Calculated properties

Compound	Space group	System	Functional	Remark	Result	measured
Cu2ThO4	I41/a	-	HSE06 hybrid DFT	-	calculated minimum direct band gap 3.40 eV; calculated energy gap including spin-orbit interaction 3.36 eV	-
platinum indium arsenide (Pt5InAs)	P4/mmm, #123	hole carriers	HSE06 with spin–orbit coupling	-	thermopower S with 1e+18 carriers/cm³ at 300 K -2 μV/K; thermopower S with 1e+19 carriers/cm³ at 300 K -2 μV/K; thermopower S with 1e+20 carriers/cm³ at 300 K -2 μV/K; thermopower S with 1e+21 carriers/cm³ at 300 K 3 μV/K	-
CdSe(11-20) (P63mc)/LuTaO4(010) (P2/c) interface	-	-	r2SCAN+rVV10	-	ideal work of separation 0.459 J/m2; shortest interatomic distance across the interface 2.40 angstrom; interfacial dipole energy -0.0254 eV	-
InHg6AgSi4O4F24	C2, #5	-	r2SCAN meta-GGA	-	ρ_calc 7.01 g/cm3; energy relative to competing phases 58 meV atom⁻¹; E_coh 3.81 eV per atom	-
intermetallic YMo2Ga4	I4/mmm, #139	-	r2SCAN meta-GGA	-	mean Bader basin volume V_Bader of Y 15.0 Å3; mean Bader basin volume V_Bader of Mo 17.5 Å3; mean Bader basin volume V_Bader of Ga 16.8 Å3	-
ZnMgTeSe	R3m, #160	N replacing Se	HSE06 hybrid DFT	-	acceptor ionization energy (0/−) 0.11 eV; (0/−) CTL below the CBM 2.43 eV	-
intermetallic Mn2Hg5	P4/mbm, #127	-	r2SCAN meta-GGA	-	formation enthalpy 0.03 eV per atom	formation enthalpy = -32.2 kJ/mol
tin silicide (Sn3Si5)	R3m, #160	pressurized to 2 GPa	MACE-MPA-0 (machine-learned potential)	-	lowest ω_opt(Γ) (< 0 if imaginary) 48.51 1/cm	-
a-Ti0.7Hf0.3O2/Ge	-	-	dielectric-dependent PBE0	a learned potential made the glass; this method failed its lab check	calculated insulator band gap 4.917 eV	-
C5H5N3O4	P21/c, #14	-	r2SCAN+rVV10	-	average volume per atom 9.0 Å³/atom	volume = 9.96 Å³/atom (295 K, diffraction)
intermetallic SrPdIn2Sn	I4mm, #107	-	r2SCAN meta-GGA	-	n(Sn 5s) per atom summed over filled states 1.5; barycentre of the filled part of the Sn 5s band referenced to the Fermi energy -7.27 eV; n(Sn 5p) per atom summed over filled states 3.1; barycentre of the filled part of the Sn 5p band referenced to the Fermi energy -2.39 eV	-
La2O3(0001) (P-3m1)/ZnSiO3(100) (C2/c) interface	-	-	r2SCAN+rVV10	-	ideal work of separation 1.28 J/m2; shortest interatomic distance across the interface 1.86 angstrom; interfacial dipole energy -0.43 eV	-
titanium cobalt carbide (Ti2Co6C)	Fm-3m, #225	-	r2SCAN meta-GGA	-	normalized volume derivative of the magnetic moment, (V/M)(dM/dV) 1.88; hydrostatic bulk modulus 243 GPa	-
BaLaAgO3	P21/m	electrons	HSE06 with spin–orbit coupling	-	max. power factor/τ (Seebeck magnitude ≥ 100 μV/K, T = 300 K) 7.1 ×10¹⁰ W/(m K² s)	-
intermetallic MgPd6Au8	R-3, #148	-	r2SCAN meta-GGA	-	magnitude of CQ(Pd) 31.3 MHz; max. NQR freq. (Pd) 8.99 MHz	-
lanthanum copper sulfide (LaCuS2)	P21/c, #14	S vacancy, atomic position 4e: 0.42, 0.12, 0.72	r2SCAN with HSE06 band edges	further charges may be stable	zero-phonon line for hole capture in charge state 0 1.11 eV; relaxation energy E_rel (hole capture, initial charge 0) 0.54 eV; luminescence peak if a centre of charge 0 captures a hole radiatively 0.56 eV; emission linewidth at 300 K for hole capture by the 0 charge state 0.40 eV	-
intermetallic ScZrRuFe	F-43m, #216	-	HSE06 hybrid DFT	-	calculated Eg 0.00 eV	-
MnH2F4	Fddd, #70	-	r2SCAN+U	-	antiferromagnetic-to-paramagnetic transition temperature 16 K; mean-field transition temperature TMF 26 K; Weiss constant θ -30 K; magnon bandwidth 2.9 meV; fastest spin-wave speed 1.1 km s⁻¹; min. magnon speed 0.59 km s⁻¹	-
chalcopyrite magnesium silicon arsenide	-	-	an optimally tuned hybrid (PBE-based, with a spin-orbit correction)	-	offset of the lowest direct gap above the band gap, calculated with the optimally tuned hybrid 0.00 eV	-
Sr2P6O17	P21, #4	-	r2SCAN meta-GGA	-	K/μ 1.15; compressional wave velocity 4.60 km s⁻¹; shear wave velocity 2.92 km s⁻¹; mean sound velocity vm 3.21 km s⁻¹; Debye temperature 404 K; minimum phonon thermal conductivity 1.0 W/m·K	-
SrMgSi	Pnma	electrons	r2SCAN with spin–orbit coupling	The undoped crystal's own electrons and holes change the coefficient by 10 μV/K or more up to 10¹⁸ per cm³ at 300 K, up to 10¹⁹ at 600 K and up to 10²⁰ at 900 K, and the second set's often at heavier doping and lower temperature too. Those values hang on the gap, and on giving electrons and holes the same relaxation time. r2SCAN usually makes a gap too narrow. HSE06 gives these bands a gap of 0.35 eV	thermopower S with 1e+18 carriers/cm³ at 900 K -59 μV/K; thermopower S with 1e+19 carriers/cm³ at 900 K -113 μV/K; thermopower S with 1e+20 carriers/cm³ at 900 K -234 μV/K; thermopower S with 1e+21 carriers/cm³ at 900 K -131 μV/K	-
Mn3Fe9O16	P21/m	-	r2SCAN+U	-	magnetic moment per atom 0.68 Bohr magnetons per atom	-
monoclinic GaTe	C2/m	-	B3LYP	it relaxed far from the starting structure	maximum phonon frequency at Γ with the non-analytical term correction 271 1/cm	-
Rh9La3B2As	P-3m1, #164	-	r2SCAN meta-GGA	-	La-5d N(EF) per eV per La atom 0.047; La-4f N(EF) per eV per La atom 0.007; Rh-4d N(EF) per eV per Rh atom 0.61; B-2p N(EF) per eV per B atom 0.022; As-4s N(EF) per eV per As atom 0.002; As-4p N(EF) per eV per As atom 0.027	-
titanium gallium silicide (Ti4GaSi)	P4/mcc, #124	-	r2SCAN meta-GGA	-	unscreened free-carrier plasma energy ħω_p 3.06 eV; minimum principal-axis bare plasma energy ħω_p,min 2.63 eV; lowest plasmon energy 17.45 eV; solar absorptance at zero transmittance 44 %; fraction of daylight transmitted by a 10-nm-thick film 24 %; spectral width of the indefinite-permittivity range 0.00 eV	-
BeI2	Ibam	-	HSE06+D3	-	calculated minimum direct band gap 4.76 eV; ρ_calc 4.55 g/cm3; energy relative to competing phases 16 meV atom⁻¹	density = 4.325 g/cm³ (orthorhombic, 298 K)
lanthanum lead phosphide (La5Pb3P)	P63/mcm, #193	-	HSE06 hybrid DFT	-	calculated Eg 0.00 eV	-
CaSrS2O8	R-3, #148	-	PBEsol+D3(BJ)	-	CBM effective mass 0.49 m0	-
melt-quenched amorphous arsenic-selenium (14 at.% As and 86 at.% Se)	-	-	r2SCAN with HSE06's shift	a learned potential made the glass; this method failed a lab check: Tauc gap, between like materials	calculated Tauc band gap 1.481 eV	-
ThCo2	P4332	-	r2SCAN meta-GGA	-	formation enthalpy 0.01 eV per atom	-
Ti3Y3O8Se2	P21/m, #11	-	HSE06 hybrid DFT	-	calculated minimum direct band gap 1.62 eV	-
alpha-PbO2-type tin dioxide	Pbcn, #60	Rh replacing Sn	r2SCAN, against HSE06's band edges	-	donor level below the CBM 1.48 eV; acceptor transition level relative to the valence band maximum 2.75 eV; trap depth of the deepest defect level, relative to the nearest band edge 1.48 eV	-